| crystal | space group | case | method | remark | result | experiment |
|---|---|---|---|---|---|---|
| Pt₂HfAl | #194 | (101̄2) slab | r2SCAN+rVV10 | - | specific surface energy 2.3 J m-2 | - |
| CdBeSSe | #156 | - | PBEsol | - | theoretical E_g^dir 1.824 eV | - |
| MoTiN₂ | #160 | - | PBEsol | - | crystallographic density D_x 6.075 g cm⁻³; ⟨d_NN⟩ 1.944 Å; unit-cell parameter a 3.082 Å; cell parameter along the c axis 17.13 Å; average of the 4 shortest interatomic distances from the Mo site 2.044 Å | - |
| LaZn | Pm-3m | - | PBEsol | - | mean atomic volume 25 A^3/atom | volume 26.37 Å³/atom (diffraction) |
| La₂NiGeP | #194 | - | r²SCAN | the magnetic order is undecided | net magnetization 0.1 μB/atom | - |
| KCaZr2F11 | Immm | - | r²SCAN | - | mean atomic volume 15 A^3/atom | - |
| PdGeS₃ | #12 | - | r2SCAN+rVV10 | - | average effective mass of the heavier carrier 1.26 m₀ | - |
| K₂BaSrAs₂ | #26 | - | r2SCAN+rVV10 | - | formation energy from the elements -1.0 eV atom⁻¹ | - |